| formula | symmetry | experiment | method | remark | result |
|---|---|---|---|---|---|
| chalcopyrite CuInSe$_2$ | - | - | a Pourbaix diagram (r2SCAN, with tabulated energies of ions and oxides) | - | maximum percentage of non-O, non-H atoms lost to dissolution or gas evolution at pH 7 from −0.7 to 0.7 V 50 %; volume of O-bearing solid corrosion products normalised to the parent volume where the parent is least stable in the −0.7 to 0.7 V window at pH 7 0.9; maximum aqueous decomposition free energy ΔG$_{pbx}$ between −0.7 and 0.7 V at pH 7 0.48 eV/atom |
| CrCl$_3$ | #193 | CrCl3 (hexagonal): density = 2.87 g/cm³ (298 K) | r2SCAN+U+rVV10 | - | mass per unit volume 2.81 g/cm3; signed distance to the hull of all other phases (positive above) 47 meV/atom |
| AcIn3 | P63/mmc | - | r²SCAN | - | elastic shear modulus 27.1 GPa; Young's modulus 69 GPa |
| 2H-CuInO2 | P63/mmc | - | GGA-PBEsol | - | bulk elastic modulus 135 GPa |
| Na$_5$Mg$_2$Mn$_5$O$_{14}$ | #63 | - | r2SCAN+rVV10 | - | bulk elastic modulus 108 GPa |
| L12 LaTl3 | Pm-3m | - | GGA-PBEsol | without LO-TO splitting | highest-frequency Γ mode without LO–TO splitting 114 1/cm |
| GeO$_2$ | #137 | GeO2 (P3121): formation enthalpy = -550 kJ/mol (298 K, thermochemical tables) | r2SCAN+rVV10 | - | enthalpy of formation -1.7 eV/atom |
| GaNH2 | P3m1 | - | r2SCAN+D4 | - | enthalpy of formation -0.4 eV/atom |
| Ba2CdAs2 | Cmc21 | - | r2SCAN+rVV10 | - | low-frequency dielectric constant 17 |
| Cs$_2$As$_3$ | #69 | - | GGA-PBE | - | mass per unit volume 3.88 g/cm3; signed distance to the hull of all other phases (positive above) -36 meV/atom; E$_{coh}$ per atom 2.53 eV/atom |
| Pt$_2$Be$_2$Si | #156 | - | r²SCAN | - | bulk resistivity at room temperature 16 uOhm cm |
| ordered ZrI$_{0.5}$Br$_{1.5}$ | #31 | - | r2SCAN+rVV10 | - | enthalpy of formation -1.4 eV/atom |